Simulation summary

When RbScZnBr4Cl2 (C2) is calculated with LDA+U, the calculated energy gap is 2.9 eV. We ran DFT (r2SCAN) on SrMgAu (P4/nmm) and found that its elastic tensor component C11 is 61.1 GPa, its elastic tensor component C12 is 30.9 GPa, its elastic tensor component C13 is 35.6 GPa, its elastic tensor component C33 is 54.8 GPa, its elastic tensor component C44 is 20.4 GPa and its elastic tensor component C66 is 12.6 GPa. When the (0001) surface of RbMg4P3 (R-3m) is calculated with r2SCAN+rVV10 (remark: may be polar), the surface energy is 0.8 J/m². We ran r2SCAN with hybrid band edges on Al0.5Ho0.5O1.29N0.14 in contact with 4H-SiC (remark: a learned potential made the glass; 4f levels left out) and found that its valence-band edge of 4H-SiC above that of Al0.5Ho0.5O1.29N0.14 is 1.50 eV. We ran r2SCAN shifted to the HSE06 gap on CaNbVO6 (P-31c) and found that its ordinary index no at 589 nm (E ⊥ c) is 2.47 and its nc(589 nm) is 2.19. We ran optB86b-vdW on PdFeOTe (Pmmn) (parallel spin configuration) and found that its atomic volume is 16 A^3/atom. When the (10-1) face of Ni(VO)2(PO4)2 (P21/c) (top layer V, then 2 O, from the bulk band edges) is calculated with hybrid DFT (HSE06), the surface electron affinity χ is 3.7 eV. When holes in TmPO4 (I41/amd) is calculated with r2SCAN + spin-orbit coupling, the S (900 K, doping 1e+18 cm⁻³) is 863 μV/K, the S (900 K, doping 1e+19 cm⁻³) is 664 μV/K, the S (900 K, doping 1e+20 cm⁻³) is 467 μV/K and the S (900 K, doping 1e+21 cm⁻³) is 275 μV/K. We ran HSE06 with spin-orbit coupling on Na2BaPb2TeSe3 (R3m) and found that its calculated energy gap is 1.2 eV. When Ca3Cu8Sn4 (P63mc) is calculated with DFT (r2SCAN), the mass per unit volume is 6.67 g cm⁻³, the formation energy with respect to competing phases is 5 meV/atom, the crystal binding energy relative to isolated atoms is 3.67 eV atom⁻¹ and the N(EF) is 0.37 per eV per atom. We ran r2SCAN shifted to the HSE06 gap on thallium dihydrogen arsenate (TlH2AsO4) (Fdd2) and found that its direct-transition absorption onset at α = 1 × 10⁴ cm⁻¹ is 5.51 eV, its calculated onset–gap separation (E_onset − E_gap) is 0.09 eV, its direct-transition absorption onset at α = 10 × 10⁴ cm⁻¹ is 5.51 eV, its absorption coefficient at 589 nm from direct transitions is 0.00 per μm and its ideal solar cell efficiency η (thickness L = 0.5 μm, direct absorption) is 0.0 %. When BaRhBi2 (Cmcm) is calculated with r2SCAN+rVV10 (remark: metallic, and in good metals electrons carry most of the heat), the Pugh's ratio B/G is 2.61, the longitudinal sound velocity is 3.14 km/s, the S-wave velocity VS is 1.58 km/s, the Debye-averaged speed of sound is 1.77 km/s, the ΘD is 171 K and the glass limit of κ_lat is 0.37 W/m-K. We ran SOGGA11 on Fr2LuInI6 (Fm-3m) and found that its frequency of the lowest Γ-point optical mode (negative values denote imaginary frequencies) is -53.90 cm⁻¹, its direction-averaged optical dielectric constant is 2.866, its long-wavelength refractive index n∞ averaged over polarisation directions is 1.693 and its birefringence (ne − no) is 0.000. We ran DFT-PBEsol on Fe3Sn2 (R-3m) (under 6 GPa pressure) and found that its N(E) within ~0.2 eV of EF is 0.684 states/eV per atom, its spin polarisation of the electronic states near the Fermi level is -1.53 % and its maximum spin magnetic moment on a single atom is 1.979 μ_B. As measured, Fe3Sn2 (R-3m) at ambient pressure has an ordered moment of 2.1 μB (single crystal, for Fe, 5 K, saturation magnetization per Fe). When Mg6InGa6 (Immm) is calculated with DFT (r2SCAN), the density of electronic states at εF is 0.39 per eV per atom. When a Ge-for-Ta substitution in Ta2Co (I4/mcm) (substituted fraction x = 1/16) is calculated with r2SCAN+rVV10, the substitutional energy is 0.5 eV. We ran hybrid DFT (HSE06) on Cs2SrEuBi2 (P-4m2) and found that its calculated energy gap is 1.4 eV. When silicon monoselenide (SiSe) (Cmcm) is calculated with B3LYP, the calculated min. direct gap is 1.41 eV, the calculated SOC-corrected band gap is 1.41 eV, the mass per unit volume is 2.10 g cm⁻³ and the formation energy with respect to competing phases is 60 meV/atom. When a vacancy on the Cl sublattice in ordered MgBr0.5Cl1.5 (R-3m) is calculated with r2SCAN+rVV10 with HSE06 band edges (remark: further charges may be stable), the zero-phonon energy for hole capture at a centre of charge 0 is 4.45 eV, the relaxation energy for hole capture in charge state 0 is 1.52 eV, the average phonon energy for hole capture in charge state 0 is 30 meV, the lower-bound Huang-Rhys factor for capture of a hole by the defect with charge 0 is 50.3, the ΔEb (classical, nonradiative hole capture, q = 0) is 1.41 eV and the PL peak position for radiative hole capture by the 0 charge state is 2.93 eV. When ScCuGe (Pnma) is calculated with DFT (r2SCAN), the minimum Cu–Ge interatomic distance is 2.45 Å and the minimum Sc–Ge interatomic distance is 2.78 Å. When La on Ca's site in CaZrV2O8 (I-4m2) is calculated with hybrid DFT (HSE06) (remark: further charges may be stable), the (+/0) CTL above the VBM is 3.46 eV and the donor ionization energy (+/0) is 0.52 eV. We ran mBEEF on Hf3TaC2N2 (Cmmm) (remark: doubtful: it includes the strain energy of another functional's geometry) and found that its E_form is -1.3 eV atom⁻¹. When Ag8MnIn7Te12Se3I (P1) is calculated with hybrid DFT (HSE06), the calculated energy gap is 1.1 eV. We ran r2SCAN+rVV10 on a PbS(100)/cubic ZnS(110) junction and found that its work of interfacial separation is 0.360 J/m², its shortest distance across the interface is 2.35 Å and its interface dipole Δ is -0.802 eV.